DFT results

According to r2SCAN meta-GGA, tetragonal InZrN₂ (P4/nmm) (2 + 2 superlattice) has a phonon-limited resistivity at 300 K of 36.4 μΩ cm.
According to r2SCAN meta-GGA, HoTiTaO6 (Pna21) has a shear modulus of 102 GPa and a Young's modulus of 261 GPa.
At the PET-OMat-S+D3(BJ) (machine-learned potential) level, zinc-blende ZnSe (F-43m) (-2% biaxial strain in the (111) plane) shows a lowest optical phonon at the zone centre (negative if imaginary) of 218.1 cm⁻¹.
Experimentally, ThSi2 (I41/amd) has a density of 7.79 g/cm³ (tetragonal). At the DFT (PBE) level, α-thorium disilicide shows a density of 7.76 g/cm³, an energy above competing phases of 8 meV/atom, a cohesive energy of 5.75 eV/atom and a states at Fermi level of 0.74 per eV per atom.
At the DFT (PBE) level, GeSiS4 (I-4) shows a static dielectric constant of 8.2.
At the r2SCAN+D3 level, rhombohedral HfMgS₃ (R3̄) shows a formation energy of -1.74 eV per atom.
According to r2SCAN, of the electrons alone, at long wavelengths, orthorhombic SnPb₂F₆ (Pmc2₁) has a birefringence of 0.065 and a refractive index of 1.872.
At the r2SCAN+U level, monoclinic CrMnI₄ (P2/c) shows a calculated least direct gap of 1.07 eV.
At the r2SCAN+U level, cubic MnRbF₆ (Fm3̄m) shows a density of 2.23 g/cm³ and an energy above competing phases of 98 meV/atom.
According to r2SCAN meta-GGA, trigonal MgScB (P3̄m1) has a plasma energy in r2SCAN of 4.29 eV, a resistivity at 300 K of a square wire 8 nm wide in r2SCAN of 24.7 μΩ cm, a phonon-limited resistivity at 77 K by Ziman's formula in r2SCAN of 1.41 μΩ cm, a rise of the phonon-limited resistivity with temperature at 300 K in r2SCAN of 0.443 % per K, a Drude lifetime of the electrons at 300 K in r2SCAN of 14.2 fs and a ratio of the highest to the lowest resistivity by direction in r2SCAN of 2.18.
At the DFT (PBE) level, shandite Sn₂Rh₃S₂ shows a volume of 18.1 Å³ per atom.
According to r2SCAN+rVV10, orthorhombic CrOF (Cmcm) has a formation energy of -2.70 eV per atom.
At the r2SCAN+rVV10 level, tetragonal barium manganese arsenide (I4/mmm) shows a hole mass in the heaviest direction of 1.88 mₑ, a holes' distance to the next band at their edge of 0.21 eV, an electrons' least distance to the next band, among the states near their edge of 0.05 eV and a holes' least distance to the next band, among the states near their edge of 0.11 eV.
In the lab, unstrained La (Fm-3m) shows a volume of 37.30 Å³/atom (diffraction). At the DFT (PBE) level, face-centered cubic lanthanum (-2% biaxial strain in the (001) plane) shows a volume of 36.0 Å³ per atom.
According to DFT (PBEsol), BaAu2 (P6/mmm) has a logarithmic mean energy of the phonons that couple of 5.8 meV and a product of λ and the phonons' mean square energy of 17 meV².
According to r2SCAN+rVV10, RaBaPb (Pnma) has a density of 6.85 g/cm³ and a cohesive energy of 2.99 eV/atom.